Compound  Symmetry  Theory  Incompressibility [GPa]  experimental value
HfZn3  I4/mmm  r²SCAN  113  -
Zr3PdPt2ZnIn2  Amm2  r²SCAN  145  -
MgInGa  F-43m  r²SCAN  51  -
CrFeAs  F-43m  r²SCAN  75  -
Li6AsSb  P-6m2  PBEsol  33  -
Y5Se7  C2/m  r²SCAN+rVV10  71  -
CuNiF6  R-3  r²SCAN+U  46  -
La2AuIn3  Pmm2  r²SCAN  62  -
Ge3Si2  P41212  r²SCAN+rVV10  82  -
K2MgV2O7  P42/mnm  r²SCAN  40  -
SrLa2ZnO5  I4/mcm  PBEsol  113  -
ScGaAl2O6  C2/c  r²SCAN  182  -
CsSbTe2  R3m  r²SCAN  27  -
Ag2HgSiTeSe3  Cm  r²SCAN+rVV10  39  -
Au4Ca4BiSb3  P-43m  PBEsol  64  -
In4AlN2Sb3  R3m  SevenNet-l3i5 (machine-learned potential)  48  -
CaScZrPt2  I-4m2  r²SCAN  103  -
C12H16CoN6O2S2  P-1  r²SCAN+rVV10  14  -
Ba2PrSbO6  Fm-3m  r²SCAN  135  -
MgAg2SiSe4  I-42m  PBEsol  57  -
Hf2AgAu  P4mm  r²SCAN  140  -
Ti3Cu2In2  Cmmm  r²SCAN  112  -
Hg3GeTe5  C2221  r²SCAN+rVV10  31  -
GaPTeS3  P1  r²SCAN+rVV10  26  -
Sc3Cu4Zn2  C2/m  r²SCAN  95  -
melilite-type Sr2Al2SiO7  -  r²SCAN  109  -
HfPt6Zn5  Cmmm  r²SCAN  196  -
B2 tin(II) telluride  -  r²SCAN+rVV10  46  SnTe (Fm-3m): bulk modulus 37.8 GPa (isotropic average of measured elastic constants)
Rb2PuCl5  Pnma  r²SCAN+rVV10  22  -
Ag12Sn3Au  Fmm2  PET-MAD-S 1.6 (machine-learned potential)  81  -
holmium oxysulfide  P-3m1  r²SCAN+rVV10  138  -
LaGaOSe2  Pbcm  PBEsol  76  -